According to hybrid DFT (HSE06), Ti3Se [Cmcm] has a density of states within about 0.2 eV of the Fermi energy of 0.379 states/eV per atom.
According to DFT (LDA), the Co-Cu compound Co3Cu [No. 187] (-1.6% isotropic strain within the (0001) plane) has a density of states within about 0.2 eV of the Fermi energy of 1.014 states/eV per atom, a mean carrier speed at the Fermi energy of 2.747 10⁵ m/s, a near-EF spin polarization of -58.91 % and a highest spin magnetic moment among all atomic sites of 1.540 μ_B.
At the DFT (r2SCAN) level, the (001) surface of Y2Zr2N3 [C2/m] (5.5 Å film) shows a density of states within about 0.2 eV of the Fermi energy of 0.913 states/eV per atom.
At the DFT (LDA) level, Ga2Al3PBi4 [No. 160] shows a density of states within about 0.2 eV of the Fermi energy of 0.074 states/eV per atom.
According to DFT (r2SCAN), the Ta-Zn compound TaZn8 [No. 139] (at the lattice parameters of TaAu8) has a density of states within about 0.2 eV of the Fermi energy of 0.306 states/eV per atom.
According to optB88-vdW, the W-Mo-Sn compound WMoSn [No. 139] has a density of states within about 0.2 eV of the Fermi energy of 0.348 states/eV per atom.
According to DFT (r2SCAN), a thin (001)-oriented layer of Y-Cu-Zn compound Y3Cu2Zn4 (ca. 8 Å thick, in the ordered crystal's own setting, outermost Y sites occupied by Sc) has a density of states within about 0.2 eV of the Fermi energy of 0.885 states/eV per atom.
According to optPBE-vdW, TiIrCuIn [F-43m] (on the lattice of ZrIrCuIn) has a density of states within about 0.2 eV of the Fermi energy of 0.945 states/eV per atom and a mean carrier speed at the Fermi energy of 2.637 10⁵ m/s.
According to r2SCAN+SOC, the (110) surface of Zr2TiAu [P4/mmm] (8.8 Å film) has a density of states within about 0.2 eV of the Fermi energy of 1.072 states/eV per atom.
According to DFT (LDA), C15 TiCo2 (+3% biaxial strain parallel to (110), zero out-of-plane strain) has a density of states within about 0.2 eV of the Fermi energy of 1.517 states/eV per atom.
According to DFT (PBEsol), Mo6Co [R-3m] (at 1.5 GPa) has a density of states within about 0.2 eV of the Fermi energy of 0.923 states/eV per atom, a near-EF spin polarization of -5.68 % and a highest spin magnetic moment among all atomic sites of 1.484 μ_B.
According to r2SCAN+SOC, the La-Ru-Cu compound La3Ru2Cu4 [No. 12] has a density of states within about 0.2 eV of the Fermi energy of 0.600 states/eV per atom.
At the DFT (r2SCAN) level, Ca2Ni6SnC (calcium nickel tin carbide) [No. 166] (-1.2% isotropic strain within the (0001) plane) (remark: doubtful: the average over energy may be far from the value at the Fermi level itself, and can even change the other way) shows a density of states within about 0.2 eV of the Fermi energy of 0.486 states/eV per atom.
According to PBEsol+SOC, CeRuSiH [No. 129] has a density of states within about 0.2 eV of the Fermi energy of 1.418 states/eV per atom, a highest spin magnetic moment among all atomic sites of 0.277 μ_B and a magnitude of the largest atomic orbital magnetic moment of 0.157 μ_B. When it is measured, the ordered moment is 1.68 μB (for Ce, 1.5 K, neutron powder diffraction).
At the DFT (LDA) level, the Ba-Au-Cu compound Ba2AuCu [No. 38] (at the lattice parameters of Ca2AuCu) shows a density of states within about 0.2 eV of the Fermi energy of 0.788 states/eV per atom and a mean carrier speed at the Fermi energy of 4.111 10⁵ m/s.
At the DFT (PBEsol) level, PtPd5As (platinum palladium arsenide) [No. 123] shows a density of states within about 0.2 eV of the Fermi energy of 0.707 states/eV per atom.
At the r2SCAN+rVV10 level, SrCuGe2 (strontium copper germanide) [No. 166] shows a density of states within about 0.2 eV of the Fermi energy of 0.281 states/eV per atom and a mean carrier speed at the Fermi energy of 7.613 10⁵ m/s.
At the DFT (PBEsol) level, Ge2Si3C3 [No. 156] (sheared by +1.5% between the [11-20] and [1-100] axes) shows a density of states within about 0.2 eV of the Fermi energy of 0.248 states/eV per atom, an elastic strain energy of 1.195 meV/atom and a shear stress of 1.805 GPa.
At the OFR2 level, omega-phase Ti shows a density of states within about 0.2 eV of the Fermi energy of 0.893 states/eV per atom and a mean carrier speed at the Fermi energy of 2.105 10⁵ m/s.
According to DFT (PBEsol), IrPtCu6 [P4/mmm] has a density of states within about 0.2 eV of the Fermi energy of 0.667 states/eV per atom, a Hill-averaged shear modulus GH of 62.92 GPa, a modulus of elasticity (Hill average) of 171.5 GPa, an elastic tensor component C11 of 246.3 GPa, an elastic tensor component C12 of 190.9 GPa and an elastic tensor component C13 of 187.8 GPa.
According to hybrid DFT (HSE06), the (10-11) surface plane of Ca-Ag-Ga compound Ca4Ag2Ga [No. 166] (film 4.4 angstroms in thickness) has a density of states within about 0.2 eV of the Fermi energy of 0.718 states/eV per atom.
At the DFT (PBEsol) level, the Ir-Sn compound IrSn4 [No. 68] shows a density of states within about 0.2 eV of the Fermi energy of 0.394 states/eV per atom.
At the DFT (PBEsol) level, CoB (cobalt boride) [No. 141] (+1% isotropic strain within the (001) plane) (remark: doubtful: the average over energy may be far from the value at the Fermi level itself, and can even change the other way) shows a density of states within about 0.2 eV of the Fermi energy of 0.717 states/eV per atom.
At the WC level, V2ZrTiSi4 (vanadium zirconium titanium silicide) [No. 6] shows a density of states within about 0.2 eV of the Fermi energy of 0.682 states/eV per atom.